intermetallic Nb$_3$V (space group Fm$\bar{3}$m)
functional: PET-OMAD-S (machine-learned potential)
direction-averaged CLTE at room temperature: 8.846 10⁻⁶/K
Gruneisen gamma at room temperature: 1.633
C$_p$(300 K): 96.72 J/(mol K)
S_298.15: 143.32 J/(mol K)

Ca$_2$PI (space group R$\bar{3}$m)
functional: PET-OMAD-S (machine-learned potential)
direction-averaged CLTE at room temperature: 21.80 10⁻⁶/K
Gruneisen gamma at room temperature: 1.583
C$_p$(300 K): 97.44 J/(mol K)
S_298.15: 148.24 J/(mol K)

InSb-I
functional: PBEsol
direction-averaged CLTE at room temperature: 5.123 10⁻⁶/K
Gruneisen gamma at room temperature: 0.568
C$_p$(300 K): 48.48 J/(mol K)
S_298.15: 88.92 J/(mol K)
experiment: linear thermal expansion coefficient 4.67 10⁻⁶/K, Grüneisen parameter 0.5 (298 K), heat capacity 12.3 cal/(mol K) (298 K, calorimetry), standard entropy 86.2 J/(mol K) (298.15 K)

diamond cubic Si (space group Fd-3m), at 8 GPa
functional: PET-OMAD-S (machine-learned potential)
direction-averaged CLTE at room temperature: -1.133 10⁻⁶/K
Gruneisen gamma at room temperature: -0.237
C$_p$(300 K): 19.41 J/(mol K)
S_298.15: 20.07 J/(mol K)
experiment: Si (Fd-3m) at ambient pressure: linear thermal expansion coefficient 2.6 10⁻⁶/K (substrate), Grüneisen parameter 0.44 (single crystal, 300 K), standard entropy 18.7 J/(mol K) (298.2 K, heat capacity integration); Si (cubic, Fd-3m) at ambient pressure: heat capacity 20 J/(mol K) (single crystal)

B2 ScZn (space group Pm-3m)
functional: PBEsol
direction-averaged CLTE at room temperature: 11.98 10⁻⁶/K
Gruneisen gamma at room temperature: 1.340
C$_p$(300 K): 49.38 J/(mol K)
S_298.15: 71.06 J/(mol K)

B2 CuSc
functional: PBEsol
direction-averaged CLTE at room temperature: 13.02 10⁻⁶/K
C$_p$(300 K): 49.54 J/(mol K)
S_298.15: 74.86 J/(mol K)

hcp Mg
functional: PET-OMAD-S (machine-learned potential)
direction-averaged CLTE at room temperature: 25.65 10⁻⁶/K
Gruneisen gamma at room temperature: 1.569
C$_p$(300 K): 24.34 J/(mol K)
S_298.15: 31.44 J/(mol K)
experiment: linear thermal expansion coefficient 27.1 10⁻⁶/K (hcp, 293 to 473 K), Grüneisen parameter 1.46 (293 K), heat capacity 24.79 J/(mol K) (hcp, 293 K), standard entropy 32.68 J/(mol K) (hcp (A3), 298 K)

intermetallic HfAl$_3$ (space group Fmmm)
functional: PBEsol
direction-averaged CLTE at room temperature: 10.06 10⁻⁶/K
Gruneisen gamma at room temperature: 1.530
C$_p$(300 K): 92.00 J/(mol K)
S_298.15: 106.64 J/(mol K)

rock-salt ScN (space group Fm$\bar{3}$m)
functional: PBEsol
direction-averaged CLTE at room temperature: 7.637 10⁻⁶/K
Gruneisen gamma at room temperature: 1.754
C$_p$(300 K): 38.04 J/(mol K)
S_298.15: 29.54 J/(mol K)
experiment: linear thermal expansion coefficient 8.4 10⁻⁶/K (face-centred cubic, 293 to 1343 K), heat capacity 37.1 J/(mol K) (298.15 K), standard entropy 29.7 J/(mol K) (cubic, 298 K)

zinc-blende AlP (space group F-43m)
functional: PBEsol
direction-averaged CLTE at room temperature: 2.886 10⁻⁶/K
Gruneisen gamma at room temperature: 0.450
C$_p$(300 K): 41.32 J/(mol K)
S_298.15: 42.46 J/(mol K)
experiment: linear thermal expansion coefficient 4.5 10⁻⁶/K (zinc blende), heat capacity 10 cal/(mol K) (298 K), standard entropy 11.3 cal/(mol K) (298 K)

ordered Cs$_{0.25}$Rb$_{0.75}$H (space group Pm$\bar{3}$m)
functional: PBEsol
remark: doubtful
direction-averaged CLTE at room temperature: 38.65 10⁻⁶/K
Gruneisen gamma at room temperature: 1.138
C$_p$(300 K): 41.30 J/(mol K)
S_298.15: 66.30 J/(mol K)

AlBP$_2$ (space group P$\bar{4}$m2)
functional: PET-OMAD-S (machine-learned potential)
direction-averaged CLTE at room temperature: 4.283 10⁻⁶/K
Gruneisen gamma at room temperature: 0.716
C$_p$(300 K): 74.88 J/(mol K)
S_298.15: 66.52 J/(mol K)

B2 AlIr, pressure: 10 GPa
functional: PET-OMAD-S (machine-learned potential)
direction-averaged CLTE at room temperature: 7.067 10⁻⁶/K
Gruneisen gamma at room temperature: 2.067
C$_p$(300 K): 44.34 J/(mol K)
S_298.15: 51.20 J/(mol K)

ordered SrTe$_{0.5}$S$_{0.5}$ (space group P4/mmm)
functional: PBEsol
direction-averaged CLTE at room temperature: 19.29 10⁻⁶/K
Gruneisen gamma at room temperature: 1.913
C$_p$(300 K): 50.04 J/(mol K)
S_298.15: 84.38 J/(mol K)

Ag (space group Fm-3m)
functional: PET-OMAD-S (machine-learned potential)
direction-averaged CLTE at room temperature: 17.01 10⁻⁶/K
Gruneisen gamma at room temperature: 2.367
C$_p$(300 K): 25.12 J/(mol K)
S_298.15: 40.64 J/(mol K)
experiment: linear thermal expansion coefficient 19 10⁻⁶/K (298 K), Grüneisen parameter 2.4 (close-packed), heat capacity 24.8 J/(mol K) (300 K), standard entropy 10.21 cal/(mol K) (298 K, third-law calorimetry)

Nb (space group Im$\bar{3}$m)
functional: PBE
direction-averaged CLTE at room temperature: 7.501 10⁻⁶/K
Gruneisen gamma at room temperature: 1.696
C$_p$(300 K): 25.20 J/(mol K)
S_298.15: 36.29 J/(mol K)
experiment: linear thermal expansion coefficient 7.3 10⁻⁶/K (bcc, 298 K), Grüneisen parameter 1.6 (298 K), heat capacity 24.5 J/(mol K) (298 K), standard entropy 36.4 J/(mol K) (bcc, 298.15 K)

YScSb$_2$ (yttrium scandium antimonide) (space group P4/mmm)
functional: PET-OMAD-S (machine-learned potential)
direction-averaged CLTE at room temperature: 12.98 10⁻⁶/K
Gruneisen gamma at room temperature: 1.704
C$_p$(300 K): 97.92 J/(mol K)
S_298.15: 153.08 J/(mol K)

L12 Al$_3$Li
functional: PBE
direction-averaged CLTE at room temperature: 19.07 10⁻⁶/K
Gruneisen gamma at room temperature: 1.607
C$_p$(300 K): 92.64 J/(mol K)
S_298.15: 99.92 J/(mol K)

Ba (space group Im$\bar{3}$m)
functional: LDA
direction-averaged CLTE at room temperature: 14.38 10⁻⁶/K
Gruneisen gamma at room temperature: 0.563
C$_p$(300 K): 25.86 J/(mol K)
S_298.15: 62.05 J/(mol K)
experiment: linear thermal expansion coefficient 20.6 10⁻⁶/K (298 K, CRC Handbook value), Grüneisen parameter 0.86 (bcc), heat capacity 28.09 J/(mol K) (bcc), standard entropy 62.8 J/(mol K) (bcc, 298 K)

face-centered cubic Pd
functional: LDA
direction-averaged CLTE at room temperature: 9.594 10⁻⁶/K
Gruneisen gamma at room temperature: 2.244
C$_p$(300 K): 25.46 J/(mol K)
S_298.15: 35.05 J/(mol K)
experiment: linear thermal expansion coefficient 11.7 10⁻⁶/K (cold worked), Grüneisen parameter 2.18 (fcc), heat capacity 26.2 J/(mol K) (298.15 K), standard entropy 37.6 J/(mol K) (298 K)

Au (space group Fm-3m)
functional: PBEsol
direction-averaged CLTE at room temperature: 14.60 10⁻⁶/K
Gruneisen gamma at room temperature: 3.193
C$_p$(300 K): 25.75 J/(mol K)
S_298.15: 48.09 J/(mol K)
experiment: linear thermal expansion coefficient 14.4 10⁻⁶/K (fcc, 293 to 373 K), Grüneisen parameter 3.05 (at normal volume (V/V0 = 1)), heat capacity 25.4 J/(mol K) (bulk), standard entropy 47.4 J/(mol K) (fcc, 298.15 K)

YP (yttrium phosphide) (space group Fm$\bar{3}$m)
functional: PBEsol
direction-averaged CLTE at room temperature: 8.930 10⁻⁶/K
Gruneisen gamma at room temperature: 1.426
C$_p$(300 K): 45.94 J/(mol K)
S_298.15: 54.76 J/(mol K)

half-Heusler NiScSb
functional: PBEsol
direction-averaged CLTE at room temperature: 9.752 10⁻⁶/K
Gruneisen gamma at room temperature: 1.598
C$_p$(300 K): 70.65 J/(mol K)
S_298.15: 89.58 J/(mol K)

hexagonal TiB$_2$
functional: PET-OMAD-S (machine-learned potential)
direction-averaged CLTE at room temperature: 5.514 10⁻⁶/K
Gruneisen gamma at room temperature: 1.358
C$_p$(300 K): 44.43 J/(mol K)
S_298.15: 28.041 J/(mol K)
experiment: linear thermal expansion coefficient 8.1 10⁻⁶/K (commercial ceramic), heat capacity 42.87 J/(mol K) (polycrystal, 293 K, evaluated fit to published specific heat data), standard entropy 6.808 cal/(mol K) (298 K)

Na2HF (space group P4/mmm)
functional: PBEsol
direction-averaged CLTE at room temperature: 34.40 10⁻⁶/K
Gruneisen gamma at room temperature: 1.463
C$_p$(300 K): 81.84 J/(mol K)
S_298.15: 90.44 J/(mol K)

Ti$_2$NbB$_6$ (titanium niobium boride) (space group R$\bar{3}$m)
functional: PBEsol
direction-averaged CLTE at room temperature: 4.771 10⁻⁶/K
Gruneisen gamma at room temperature: 1.362
C$_p$(300 K): 136.89 J/(mol K)
S_298.15: 91.17 J/(mol K)

Y3LuPt4Sb4 (space group P-43m)
functional: PBEsol
direction-averaged CLTE at room temperature: 9.377 10⁻⁶/K
Gruneisen gamma at room temperature: 1.815
C$_p$(300 K): 293.2 J/(mol K)
S_298.15: 466.1 J/(mol K)

SrCa3Zn2N4 (space group Amm2)
functional: PBEsol
direction-averaged CLTE at room temperature: 11.28 10⁻⁶/K
Gruneisen gamma at room temperature: 1.286
C$_p$(300 K): 213.8 J/(mol K)
S_298.15: 248.0 J/(mol K)

L12 SnPd$_3$ (space group Pm$\bar{3}$m)
functional: PBEsol
remark: doubtful: differences from other cells or methods may come from unequal k-meshes, smearings or other settings
direction-averaged CLTE at room temperature: 12.02 10⁻⁶/K
Gruneisen gamma at room temperature: 2.552
C$_p$(300 K): 98.76 J/(mol K)
S_298.15: 151.24 J/(mol K)
experiment: linear thermal expansion coefficient 12.8 10⁻⁶/K (293 K)

clausthalite (PbSe)
functional: PBEsol
direction-averaged CLTE at room temperature: 19.60 10⁻⁶/K
C$_p$(300 K): 51.06 J/(mol K)
S_298.15: 101.56 J/(mol K)
experiment: linear thermal expansion coefficient 20 10⁻⁶/K (293 K), heat capacity 50 J/(mol K) (rock salt, ceramic, 295 K, PPMS calorimetry), standard entropy 102.5 J/(mol K) (clausthalite, 298.15 K)

Pt (space group Fm-3m)
functional: PBEsol
direction-averaged CLTE at room temperature: 8.269 10⁻⁶/K
Gruneisen gamma at room temperature: 2.571
C$_p$(300 K): 25.79 J/(mol K)
S_298.15: 40.68 J/(mol K)
experiment: linear thermal expansion coefficient 9 10⁻⁶/K (face-centered cubic), Grüneisen parameter 2.54 (derived from expansion, compressibility and heat capacity), heat capacity 26.1 J/(mol K) (at STP), standard entropy 41.6 J/(mol K) (298.15 K, evaluated compilation)

rhombohedral Sb
functional: PET-OMAD-S (machine-learned potential)
direction-averaged CLTE at room temperature: 10.87 10⁻⁶/K
Gruneisen gamma at room temperature: 0.891
C$_p$(300 K): 24.62 J/(mol K)
S_298.15: 45.17 J/(mol K)
experiment: linear thermal expansion coefficient 11 10⁻⁶/K (rhombohedral, 298 K), Grüneisen parameter 0.92 (expansion), heat capacity 25 J/(mol K) (trigonal, 300 K), standard entropy 45.52 J/(mol K) (298 K)